Computed values

## Rb3CuMg2Br9 (C2/m)
r2SCAN+rVV10 shifted to the HSE06 gap results
refractive index at long wavelengths: 1.97
electronic permittivity: 3.88
refractive index at 589 nm: 2.13
birefringence at long wavelengths: 0.106
birefringence at 589 nm: 0.781
onset of direct absorption at 1 per μm: 1.55 eV

## C4H7ClN2Na2O4S (Imma)
r2SCAN+rVV10 shifted to the HSE06 gap results
refractive index at long wavelengths: 1.74
electronic permittivity: 3.01
refractive index at 589 nm: 1.79
birefringence at long wavelengths: 0.336
birefringence at 589 nm: 0.400
Abbe number: 18

## NiFe(PO4)2 (R3)
r2SCAN+U shifted to the HSE06 gap results
refractive index at long wavelengths: 2.11
electronic permittivity: 4.44
refractive index at 589 nm: 1.87
birefringence at long wavelengths: 0.334
birefringence at 589 nm: 0.510
onset of direct absorption at 1 per μm: 1.66 eV

## RuCa2SbO6 (#14)
r2SCAN shifted to the HSE06 gap results
refractive index at long wavelengths: 2.25
electronic permittivity: 5.05
refractive index at 589 nm: 2.52
birefringence at long wavelengths: 0.028
birefringence at 589 nm: 0.167
onset of direct absorption at 1 per μm: 2.26 eV

## AgP2F12 (#2)
r2SCAN+rVV10 shifted to the HSE06 gap results
refractive index at long wavelengths: 1.51
electronic permittivity: 2.28
refractive index at 589 nm: 1.54
birefringence at long wavelengths: 0.136
birefringence at 589 nm: 0.175
Abbe number: 18

## I-copper tungsten sulfide
r2SCAN+rVV10 shifted to the HSE06 gap results
refractive index at long wavelengths: 2.64
electronic permittivity: 6.98
refractive index at 589 nm: 2.92
birefringence at long wavelengths: 0.271
birefringence at 589 nm: 0.352
onset of direct absorption at 1 per μm: 2.70 eV

## aluminium fluoride (#204)
r2SCAN shifted to the HSE06 gap results
refractive index at long wavelengths: 1.36
electronic permittivity: 1.85
refractive index at 589 nm: 1.36
Abbe number: 160
onset of direct absorption at 1 per μm: 11.00 eV
computed onset above band gap: 0.59 eV
experimental value: AlF3 (R-3c): refractive index = 1.376

## CsS3 (P-1)
r2SCAN+rVV10 shifted to the HSE06 gap results
refractive index at long wavelengths: 2.12
electronic permittivity: 4.51
refractive index at 589 nm: 2.28
birefringence at long wavelengths: 0.405
birefringence at 589 nm: 0.551
onset of direct absorption at 1 per μm: 2.72 eV

## TiNaRbF6 (#149)
r2SCAN shifted to the HSE06 gap results
refractive index at long wavelengths: 1.42
electronic permittivity: 2.02
refractive index at 589 nm: 1.43
birefringence at long wavelengths: 0.004
birefringence at 589 nm: 0.004
Abbe number: 56

## UCs4Se5 (#79)
r2SCAN shifted to the HSE06 gap + spin-orbit coupling results
refractive index at long wavelengths: 2.17
electronic permittivity: 4.69
refractive index at 589 nm: 2.44
birefringence at long wavelengths: 0.141
birefringence at 589 nm: 0.010
onset of direct absorption at 1 per μm: 1.70 eV

## Sn2Cs4Te7 (#15)
r2SCAN+rVV10 shifted to the HSE06 gap results
refractive index at long wavelengths: 2.43
electronic permittivity: 5.90
refractive index at 589 nm: 3.06
birefringence at long wavelengths: 0.278
birefringence at 589 nm: 0.524
onset of direct absorption at 1 per μm: 1.97 eV

## Sm(NH2SO3)3·2H2O (#2)
r2SCAN+rVV10 shifted to the HSE06 gap results
refractive index at long wavelengths: 1.61
electronic permittivity: 2.58
refractive index at 589 nm: 1.62
birefringence at long wavelengths: 0.027
birefringence at 589 nm: 0.027
Abbe number: 77

## Pu3CaRb2O12 (#5)
r2SCAN shifted to the HSE06 gap results
refractive index at long wavelengths: 2.07
electronic permittivity: 4.30
refractive index at 589 nm: 2.22
birefringence at long wavelengths: 0.147
birefringence at 589 nm: 0.306
onset of direct absorption at 1 per μm: 2.66 eV

## K5RbI6 (#12)
r2SCAN shifted to the HSE06 gap + spin-orbit coupling results
refractive index at long wavelengths: 1.72
electronic permittivity: 2.96
refractive index at 589 nm: 1.76
birefringence at long wavelengths: 0.000
birefringence at 589 nm: 0.000
Abbe number: 26

## K2Tl3Br5 (C2/m)
r2SCAN+rVV10 shifted to the HSE06 gap results
refractive index at long wavelengths: 1.98
electronic permittivity: 3.91
refractive index at 589 nm: 2.06
birefringence at long wavelengths: 0.142
birefringence at 589 nm: 0.165
Abbe number: 16

## Ca3GeN3 (#148)
r2SCAN shifted to the HSE06 gap results
refractive index at long wavelengths: 2.38
electronic permittivity: 5.68
refractive index at 589 nm: 2.58
birefringence at long wavelengths: 0.188
birefringence at 589 nm: 0.447
onset of direct absorption at 1 per μm: 1.67 eV

## CuAu2F12 (C2/c)
r2SCAN shifted to the HSE06 gap results
refractive index at long wavelengths: 1.86
electronic permittivity: 3.47
refractive index at 589 nm: 1.93
birefringence at long wavelengths: 0.069
birefringence at 589 nm: 0.089
Abbe number: 17

## GdNHBr (#186)
r2SCAN+rVV10 shifted to the HSE06 gap results
refractive index at long wavelengths: 2.02
electronic permittivity: 4.09
refractive index at 589 nm: 2.07
birefringence at long wavelengths: 0.110
birefringence at 589 nm: 0.122
Abbe number: 34

## calcium titanium oxide (#99)
r2SCAN shifted to the HSE06 gap results
refractive index at long wavelengths: 2.12
electronic permittivity: 4.51
refractive index at 589 nm: 2.19
birefringence at long wavelengths: 0.021
birefringence at 589 nm: 0.031
Abbe number: 25
experimental value: CaTiO3 (Pnma): electronic permittivity = 5.7 (single crystal, infrared reflectivity fit); CaTiO3 (perovskite, Pnma): size of the birefringence = 0.017 (at 589 nm); CaTiO3 (perovskite, orthorhombic, Pnma): refractive index = 2.4 (at 589 nm, mean index)

## NpTlK2Br6 (#14)
r2SCAN+rVV10 shifted to the HSE06 gap results
refractive index at long wavelengths: 1.78
electronic permittivity: 3.17
refractive index at 589 nm: 1.81
birefringence at long wavelengths: 0.033
birefringence at 589 nm: 0.038
Abbe number: 31

## ScTmO2Te (#11)
r2SCAN shifted to the HSE06 gap results
refractive index at long wavelengths: 2.44
electronic permittivity: 5.96
refractive index at 589 nm: 2.59
birefringence at long wavelengths: 0.155
birefringence at 589 nm: 0.203
onset of direct absorption at 1 per μm: 3.21 eV

## Zn2PbSrF8 (#82)
r2SCAN shifted to the HSE06 gap results
refractive index at long wavelengths: 1.58
electronic permittivity: 2.48
refractive index at 589 nm: 1.59
birefringence at long wavelengths: 0.003
birefringence at 589 nm: 0.003
Abbe number: 54

## Tb5As2O10Cl (#12)
r2SCAN shifted to the HSE06 gap results
refractive index at long wavelengths: 2.00
electronic permittivity: 4.00
refractive index at 589 nm: 2.04
birefringence at long wavelengths: 0.079
birefringence at 589 nm: 0.085
Abbe number: 33

## RbSeO3F (Pnma)
r2SCAN shifted to the HSE06 gap results
refractive index at long wavelengths: 1.58
electronic permittivity: 2.50
refractive index at 589 nm: 1.60
birefringence at long wavelengths: 0.055
birefringence at 589 nm: 0.058
Abbe number: 56